Q: What does vdW-DF-C09 give for copper(II) oxide (Fm-3m)?
A: The polycrystalline Poisson's ratio ν (Hill average) is 0.380, the polycrystalline longitudinal elastic wave velocity v<sub>l</sub> is 6.169 km/s, the speed of sound (shear waves, polycrystal) is 2.717 km/s and the Debye characteristic temperature from elastic data is 436.2 K.
Experiment gives CuO (C2/c) a Poisson's ratio of 0.31 (polycrystal, measured elastic data extrapolated to full density) and a Debye temperature of 390 K (calorimetric, low-temperature heat capacity).

Q: What does DFT-PBEsol give for Rb2MgCaF6 (Fm-3m)?
A: The polycrystalline Poisson's ratio ν (Hill average) is 0.260, the polycrystalline longitudinal elastic wave velocity v<sub>l</sub> is 5.343 km/s, the speed of sound (shear waves, polycrystal) is 3.041 km/s and the Debye characteristic temperature from elastic data is 406.4 K.

Q: What does DFT-r2SCAN give for MoTi (Fd-3m)?
A: The polycrystalline Poisson's ratio ν (Hill average) is 0.380, the polycrystalline longitudinal elastic wave velocity v<sub>l</sub> is 5.751 km/s, the speed of sound (shear waves, polycrystal) is 2.530 km/s and the Debye characteristic temperature from elastic data is 338.2 K.

Q: What does DFT-PBEsol give for rhombohedral aluminium fluoride (remark: doubtful: two programs disagree under PBEsol)?
A: The polycrystalline Poisson's ratio ν (Hill average) is -0.007.

Task: estimate the DFT-PBEsol result for ZrLu<sub>3</sub>O (Pm-3m).
Answer: polycrystalline Poisson's ratio ν (Hill average) 0.287, polycrystalline longitudinal elastic wave velocity v<sub>l</sub> 3.773 km/s, speed of sound (shear waves, polycrystal) 2.063 km/s and Debye characteristic temperature from elastic data 251.2 K

Task: estimate the DFT-PBEsol result for Ga<sub>2</sub>CuEu (Cmcm).
Answer: polycrystalline Poisson's ratio ν (Hill average) 0.289, polycrystalline longitudinal elastic wave velocity v<sub>l</sub> 3.709 km/s, speed of sound (shear waves, polycrystal) 2.019 km/s and Debye characteristic temperature from elastic data 252.4 K

Task: estimate the DFT-r2SCAN result for AlY (Pm-3m).
Answer: polycrystalline Poisson's ratio ν (Hill average) 0.253

Q: What does DFT-PBEsol give for Ti<sub>4</sub>S<sub>3</sub>O<sub>3</sub> (C2)?
A: The polycrystalline Poisson's ratio ν (Hill average) is 0.292, the polycrystalline longitudinal elastic wave velocity v<sub>l</sub> is 6.669 km/s, the speed of sound (shear waves, polycrystal) is 3.615 km/s and the Debye characteristic temperature from elastic data is 499.2 K.

Q: What does DFT-HSE06 give for Ni2GeO4 (Fd-3m)?
A: The polycrystalline Poisson's ratio ν (Hill average) is 0.305, the polycrystalline longitudinal elastic wave velocity v<sub>l</sub> is 7.386 km/s, the speed of sound (shear waves, polycrystal) is 3.909 km/s and the Debye characteristic temperature from elastic data is 604.8 K.
In experiments on it, the longitudinal speed of sound is 7.14 km/s (spinel, polycrystal) and the transverse speed of sound is 3.93 km/s (spinel, polycrystal).